Mn4GeS8 [#166] by r2SCAN meta-GGA => mean density of states in a window of roughly ±0.4 eV centred on E_F 0.324 states/eV per atom, spin polarization ratio near the Fermi energy 84.99 %, largest local spin magnetic moment μ_spin 4.168 μB
FeAsP [#31] by r2SCAN meta-GGA => V_zz(P) -8.49 ×10²¹ V/m², electric field gradient asymmetry η at the phosphorus nucleus 0.35
Ga2Co2Ge [#164] by r2SCAN meta-GGA => elastic stiffness constant C11 271 GPa, elastic stiffness constant C12 123 GPa, elastic stiffness constant C13 93.5 GPa, elastic stiffness constant C33 311 GPa, elastic stiffness constant C44 79.1 GPa, elastic stiffness constant C14 -7.1 GPa
Pu2SrRb2O7 [#39] by r2SCAN+U => atomic volume 17 A^3/atom
SrSnTe2 [P4/mmm], holes by HSE06 with spin–orbit coupling => S at carrier concentration 1e+18 cm⁻³ and T = 900 K 295 μV K⁻¹, S at carrier concentration 1e+19 cm⁻³ and T = 900 K 325 μV K⁻¹, S at carrier concentration 1e+20 cm⁻³ and T = 900 K 200 μV K⁻¹, S at carrier concentration 1e+21 cm⁻³ and T = 900 K 96 μV K⁻¹
potassium metatantalate (KTaO3) [#221], sheared by +1.5% between the [110] and [001] axes by r2SCAN meta-GGA => E_strained − E_unstrained 0.957 meV per atom, shear stress 1.609 GPa
BaInI3 [P21/c] by r2SCAN+U ΔSCF, scaled to measurement => predicted lowest Ce³⁺ 4f → 5d excitation energy 2.94 eV
In2PbS4 [#62] by AMSET (on r2SCAN's bands) => μ_n (photodiode) 11.1 cm² V⁻¹ s⁻¹, hole drift mobility in the photodiode 4.6 cm² V⁻¹ s⁻¹
TaCu3Al [Cmcm] by r2SCAN meta-GGA => density 9.913 g cm⁻³, mean nearest-neighbor separation 2.556 Å, a 4.212 Å, b 15.05 Å, unit-cell parameter c 4.211 Å, Ta-site bond length averaged over the 14 nearest neighbours 2.775 Å
Ti2CuSb3 [#115] by HSE06 hybrid DFT => theoretical band gap 0.0 eV
ZnRh2YCa [#44] by r2SCAN meta-GGA => ρλ product along the least favorable axis 21.0 ×10⁻¹⁶ Ω m²
NbSeF9 [R3] by r2SCAN+rVV10 => Nb 4d PDOS per atom integrated over occupied states 2.2, occupied Nb 4d band center relative to the valence band maximum -3.01 eV, Se 4p PDOS per atom integrated over occupied states 1.7, occupied Se 4p band center relative to the valence band maximum -5.07 eV, F 2p PDOS per atom integrated over occupied states 5.5, occupied F 2p band center relative to the valence band maximum -1.93 eV
Ca3MgO4 [Cmmm], Li on Ca's site, site 2a at 0 0 0, in the growth that favours it most by r2SCAN with HSE06 band edges => ΔH_f (E_F = E_VBM + E_g/2) -0.77 eV
β-cristobalite SiO2 [I-42d], +0.8% biaxial strain in the (001) plane by BKS (force field) (remark: doubtful) => atomic volume 17 A^3/atom [lab value: unstrained SiO2 (P3221): volume 13.03 Å³/atom (diffraction)]
Ag4ICl8 [#12] by r2SCAN+rVV10 => atomic volume 27 A^3/atom
In2Ni9Zr [#166], neutral indium-site vacancy, In-rich chemical potentials by r2SCAN meta-GGA => energy of formation with atoms fixed at their unrelaxed positions 2.12 eV, net magnetic moment change Δμ 0.8 μB
GaVHf [#139] by r2SCAN meta-GGA => mean atoms-in-molecules (AIM) basin volume for Hf 16.1 Å³, mean atoms-in-molecules (AIM) basin volume for V 13.7 Å³, mean atoms-in-molecules (AIM) basin volume for Ga 21.4 Å³
Ga2Se2S [#9] by r2SCAN meta-GGA => mean onsite force constant of the gallium atoms 165 N/m, mean onsite force constant of the selenium atoms 135 N/m, mean onsite force constant of the sulfur atoms 145 N/m
Hf2Sc3N4 [#12] by r2SCAN meta-GGA => ρλ product along the least favorable axis 30.6 ×10⁻¹⁶ Ω m²
GaPtTm [#62] by r2SCAN meta-GGA => electronic DOS at the Fermi energy 0.45 per eV per atom
MgK2GeTe4 [#121] by r2SCAN+rVV10 => magnitude of the Mg quadrupole coupling constant 3.01 MHz, highest ν_NQR(Mg) 0.904 MHz, V_zz(Ge) -0.26 ×10²¹ V/m², electric field gradient asymmetry η at the germanium nucleus 0.00, magnitude of the Ge quadrupole coupling constant 1.26 MHz, highest ν_NQR(Ge) 0.209 MHz
RhFeLa2Te6 [#13] by r2SCAN+rVV10 => net spin moment 0.0 Bohr magnetons per atom
Ga2NiCl8 [#15] by r2SCAN+U+rVV10 => mean onsite force constant of the nickel atoms 112 N/m, mean onsite force constant of the gallium atoms 236 N/m, mean onsite force constant of the chlorine atoms 101 N/m
C22H28MgN2O10 [P-1] by r2SCAN+rVV10 shifted to the HSE06 gap => photon energy hν at the 1 per micron onset of direct absorption 3.66 eV, theoretical absorption onset relative to the band gap 0.07 eV, photon energy hν at the 10 per micron onset of direct absorption 3.66 eV, direct-transition absorption coefficient α(589 nm) 0.00 per μm, maximum theoretical PV efficiency for a 0.5-micrometer-thick absorber (direct absorption only) 0.6 %
CoSr2O2Cl2 [#139] by r2SCAN+U => mean atoms-in-molecules (AIM) basin volume for Sr 16.8 Å³, mean atoms-in-molecules (AIM) basin volume for Co 9.7 Å³, mean atoms-in-molecules (AIM) basin volume for O 13.0 Å³, mean atoms-in-molecules (AIM) basin volume for Cl 28.0 Å³
MoVS2Te2 [#160], at the lattice parameters of WMoS2Te2 by rev-vdW-DF2 => mean density of states in a window of roughly ±0.2 eV centred on E_F 0.316 states/eV per atom, spin polarization ratio near the Fermi energy -62.61 %, largest local spin magnetic moment μ_spin 0.671 μB
Ba3SnO5 [I4/mcm] by r2SCAN meta-GGA => net spin moment 0.0 Bohr magnetons per atom
Cu2Ta3 [#139] by HSE06 hybrid DFT => mean density of states in a window of roughly ±0.2 eV centred on E_F 0.432 states/eV per atom
NaLa2TaO6 [P21/c] by r2SCAN meta-GGA => max. phonon frequency 740 1/cm, centroid of the phonon DOS 303 1/cm, Debye temperature from the first moment of the phonon density of states 582 K, widest gap in the phonon density of states 78 1/cm, vibrational zero-point energy 56.4 meV per atom, specific heat c_v at 298 K 0.351 J/g·K
palladium aluminate (PdAl2O4) [#122] by r2SCAN meta-GGA => atomic volume 13 A^3/atom
MnNi5Li2O8 [#91] by r2SCAN+U => atomic volume 9 A^3/atom
Ca2Na3SbS6 [#12] by HSE06 hybrid DFT => theoretical lowest direct bandgap 1.93 eV, theoretical band gap including spin-orbit coupling 1.90 eV